1. Hg3Cd3Se5Te in P3m1: N12 C44 13.39 GPa, isotropic Poisson ratio (VRH) 0.349, polycrystalline longitudinal sound velocity 3.118 km s⁻¹, aggregate shear-wave velocity VS 1.501 km s⁻¹, Debye temperature from elastic constants 161.7 K
2. ZnCd2MgTe4 in R3m: SevenNet-l3i5+D3(BJ) (machine-learned potential) C44 10.79 GPa, isotropic Poisson ratio (VRH) 0.360, polycrystalline longitudinal sound velocity 3.291 km s⁻¹, aggregate shear-wave velocity VS 1.541 km s⁻¹, Debye temperature from elastic constants 161.6 K
3. 4H-Ge in P6_3/mmc: optB88-vdW C44 35.33 GPa, isotropic Poisson ratio (VRH) 0.203, Vickers hardness (empirical model) 6.165 GPa, polycrystalline longitudinal sound velocity 4.696 km s⁻¹, aggregate shear-wave velocity VS 2.868 km s⁻¹, Debye temperature from elastic constants 325.5 K; vs measured: Ge (Fd-3m): Poisson's ratio = 0.28, Knoop hardness = 7.65 GPa, longitudinal speed of sound = 5.18 km/s (293 K); Ge (cubic, Fd-3m): transverse speed of sound = 3.207 km/s (0 K); Ge (diamond, Fd-3m): Debye temperature = 370 K (0 K)